Calculated properties

[WC] LiMnAsO (Pmma): volume per atom = 13.8 Å3/atom
[hybrid DFT (HSE06)] Zn2Ge2As3P (C2): computed Eg^dir = 1.36 eV, computed Eg (with SOC) = 1.30 eV
[DFT (r2SCAN)] Nb4Al (Fmmm), +1.5% uniaxial strain along [001]: length of lattice vector a = 3.386 Å, b lattice parameter = 4.427 Å, c = 23.54 Å, density ρ = 7.505 g/cm^3, ⟨dNN⟩ = 2.787 Å, shortest Nb–neighbor distance in the first coordination shell = 2.787 Å
[RPA@PBEsol] L21 MnCo2Ge (remark: doubtful: it includes the strain energy of another functional's geometry): ΔHf = -0.24 eV atom⁻¹; vs experiment: formation enthalpy -127 kJ/mol (at 298 K, by direct synthesis calorimetry)
[hybrid DFT (HSE06)] Cs2I4O11 (P21/c), calcium replacing cesium, Wyck. 4e, frac. coords [0.12, 0.25, 0.06]: E(+/-) - E_VBM = 2.70 eV, E_CBM - E(+/-) = 1.63 eV
[r²SCAN+D3(BJ)] C16H10ZnN4O2 (P-1), at a pressure of 3 GPa: length of lattice vector a = 3.470 Å, b lattice parameter = 8.291 Å, c = 10.23 Å, density ρ = 2.079 g/cm^3, ⟨dNN⟩ = 1.196 Å, shortest C–neighbor distance in the first coordination shell = 1.078 Å
[HSE06 with spin–orbit coupling] Ba2CaGa2P4 (C2/m): intrinsic thermopower at 600 K = -305 μV K⁻¹, intrinsic thermopower at 900 K = -230 μV K⁻¹
[SCAN] rock-salt lithium bromide: c33 = 52.3 GPa, c44 = 22.0 GPa, c66 = 22.0 GPa; vs experiment: C44 19.1 GPa (rock salt, single crystal)
[r²SCAN+rVV10] P63/mmc Na3As(0001) covered by R3m GeTe(11-20): work of separation W_sep = 0.96 J/m², shortest interatomic distance across the interface = 2.36 Å, interface dipole (ID) = 2.25 eV
[hybrid DFT (HSE06)] GaTaVO6 (gallium tantalum vanadium oxide) (P42nm): computed bandgap energy = 3.19 eV
[DFT (r2SCAN)] intermetallic Sr2Pd4GaSn3 (P-4m2): Im ε_inter at ħω = 3 eV = 4.8, Im ε_inter at ħω = 5 eV = 6.3
[r²SCAN+rVV10 with HSE06 band edges] P6/mmm ZrB2(10-11)/P42/mnm MgF2(110) Schottky contact (remark: this method failed a lab check: a barrier's change between two metals on one substrate): ΦBn = 2.49 eV, ΦBp = 7.14 eV
[DFT-PBEsol] Ca3Cu2O4Cl2 (I4/mmm), (100)-plane biaxial strain: -2%: average DOS within approximately ±0.4 eV of the Fermi level = 0.148 states/eV per atom, E_strained − E_unstrained = 5.522 meV atom⁻¹, mean in-plane stress (negative in compression) = -3.106 GPa
[r²SCAN+U] YVF5 (yttrium vanadium fluoride) (C2/c), temperature: 300 K: median MFP of heat-carrying phonons = 13 nm, median vg of heat-carrying phonons = 3.3 km s⁻¹, median heat-carrier lifetime = 3.4 ps
[DFT (r2SCAN)] RbClO4 (Pnma): Fröhlich polaron constant α of conduction electrons = 5.69, average energy of the polar longitudinal-optic modes = 23 meV
[r²SCAN+rVV10] HgSnSe (mercury tin selenide) (R3m): electron effective mass = 0.49 m_0
[r²SCAN+rVV10] TlBiSeS (R3m): Tl 6s orbital occupancy per atom = 1.9, occupied Tl 6s band centre relative to the VBM = -4.82 eV, Tl 6p orbital occupancy per atom = 1.0, Bi 6s orbital occupancy per atom = 2.0, occupied Bi 6s band centre relative to the VBM = -10.48 eV, Bi 6p orbital occupancy per atom = 2.2
[r²SCAN+U] magnesium ferrite (Cmcm): C11 = 396 GPa, C12 = 89.4 GPa, C13 = 91.4 GPa, C22 = 359 GPa, C23 = 139 GPa, C33 = 322 GPa
[r²SCAN with HSE06 band edges] MoRu gate on SiO2 (remark: a learned potential made the glass; doubtful): ΦBp = 5.13 eV
[DFT (r2SCAN)] Co2Ni3Pt3 (Pmmm): density ρ = 14.4 g/cm^3
[DFT (r2SCAN)] In2RhS4 (indium rhodium sulfide) (Imma), temperature: 300 K: frequency at which the normalised accumulated lattice thermal conductivity reaches 50% = 36 cm-1, frequency at which the normalised accumulated lattice thermal conductivity reaches 90% = 125 cm-1
[r²SCAN+rVV10] LaCu(CO3)2 (P21), no spin: density ρ = 4.28 g/cm^3, atomization energy per atom = 6.07 eV atom⁻¹
[DFT (r2SCAN)] La5Mn5O16 (lanthanum manganese oxide) (P1), (-111) facet: γ_surf = 1.29 J/m²
[r²SCAN+U shifted to the HSE06 gap] CoAs2Te2O10 (P-1): photon energy at which the direct absorption coefficient reaches 1 μm⁻¹ = 3.65 eV, computed offset of the absorption onset above the band gap = 0.14 eV, photon energy at which the direct absorption coefficient reaches 10 μm⁻¹ = 4.18 eV, optical absorption coefficient for vertical transitions at a wavelength of 589 nm = 0.00 per μm, η_max of an ideal 0.5 μm thick solar cell (direct transitions only) = 0.7 %